Calculated properties

## Zn<sub>3</sub>Ga<sub>2</sub>Se<sub>6</sub>O<sub>18</sub> in No. 14
r2SCAN meta-GGA results
volume: 13.5 Å^3/atom

## CuYP in No. 187
DFT (PBEsol) results
volume: 17.0 Å^3/atom

## Ag<sub>2</sub>Mg<sub>9</sub>Sr<sub>3</sub> in No. 71
r2SCAN meta-GGA results
volume: 27.7 Å^3/atom

## CaAgCuCl4 in P21
r2SCAN meta-GGA results
volume: 24.1 Å^3/atom

## K<sub>2</sub>HgN<sub>2</sub>O<sub>6</sub> in No. 12
r2SCAN meta-GGA results
volume: 19.8 Å^3/atom

## AuAg<sub>3</sub>La<sub>2</sub>Si<sub>4</sub> in No. 21, at 1.5 GPa
HSE12 results
volume: 19.3 Å^3/atom

## FeScSi<sub>2</sub> in No. 55
r2SCAN meta-GGA results
volume: 14.2 Å^3/atom

## SnZrRa<sub>2</sub>O<sub>6</sub> in No. 225
r2SCAN meta-GGA results
volume: 14.9 Å^3/atom

## C<sub>14</sub>H<sub>10</sub>F<sub>2</sub>N<sub>2</sub> in No. 14
r2SCAN+rVV10 results
volume: 9.5 Å^3/atom

## AlGeTe<sub>3</sub> in No. 162
DFT-LDA results
volume: 28.6 Å^3/atom

## LuMgNS in No. 123
r2SCAN meta-GGA results
volume: 15.5 Å^3/atom

## IrNaRbCl<sub>6</sub> in No. 149
r2SCAN+rVV10 results
volume: 29.8 Å^3/atom

## Ce2Os2Si2C in C2/m
r2SCAN meta-GGA results
volume: 18.1 Å^3/atom

## GaAgIrLa<sub>2</sub> in No. 11
r2SCAN meta-GGA results
volume: 24.8 Å^3/atom

## CoCs<sub>2</sub>F<sub>6</sub> in No. 225
r2SCAN+U results
volume: 19.6 Å^3/atom
experimental value: volume 19.68 Å³/atom (diffraction)

## Zn<sub>4</sub>W<sub>2</sub>Ti<sub>5</sub>Hf in No. 139
r2SCAN+D3(BJ) results
volume: 15.7 Å^3/atom

## ZnNa<sub>6</sub>F<sub>8</sub> in No. 225
r2SCAN meta-GGA results
volume: 12.8 Å^3/atom

## Ga<sub>5</sub>CoU in No. 123
TM results
volume: 16.4 Å^3/atom
experimental value: volume 17.21 Å³/atom (diffraction)

## RuCs<sub>2</sub>I<sub>6</sub> in No. 225
SevenNet-l3i5 (machine-learned potential) results
volume: 45.0 Å^3/atom

## In<sub>0.062</sub>Sc<sub>0.938</sub>N in No. 225, disordered solid solution
r2SCAN meta-GGA results
volume: 11.4 Å^3/atom

## D03 Fe<sub>3</sub>Ge, +1% uniaxial strain along [111]
MACE-MPA-0 (machine-learned potential) results
volume: 12.0 Å^3/atom
experimental value: unstrained Fe3Ge (P63/mmc): volume 12.21 Å³/atom (diffraction)

## PbPd<sub>6</sub>Sb in No. 123
PET-OMAD-S (machine-learned potential) results
volume: 16.2 Å^3/atom

## NiCoMn<sub>2</sub> in No. 65
MEAM (force field) results
volume: 11.6 Å^3/atom

## TlHIBr in Ima2
rVV10 results
volume: 30.8 Å^3/atom

## InPt<sub>2</sub>Cr in No. 123, -1.2% biaxial strain in the (001) plane
r2SCAN meta-GGA results
volume: 16.1 Å^3/atom

## Ir<sub>2</sub>W in No. 12
DFT (PBEsol) results
volume: 14.5 Å^3/atom

## Fe<sub>2</sub>NaIO<sub>6</sub> in No. 146
SevenNet-0 (machine-learned potential) results
volume: 12.4 Å^3/atom

## Mg3GaSn4 in Pmmm, +1% biaxial strain in the (001) plane
DFT (PBEsol) results
volume: 23.0 Å^3/atom

## C<sub>5</sub>Bi<sub>4</sub> in No. 161
PBEsol+D3(BJ) results
remark: doubtful: it relaxed to a cell whose proportions differ from the given one's by over 8%
volume: 17.2 Å^3/atom

## UY<sub>4</sub>As<sub>5</sub> in No. 87
r2SCAN meta-GGA results
volume: 24.9 Å^3/atom

## ZnAgPdSc in No. 216
r2SCAN meta-GGA results
volume: 16.6 Å^3/atom

## Sc2FeAlC in P4/mmm, at 12 GPa
HSE06 hybrid DFT results
volume: 13.7 Å^3/atom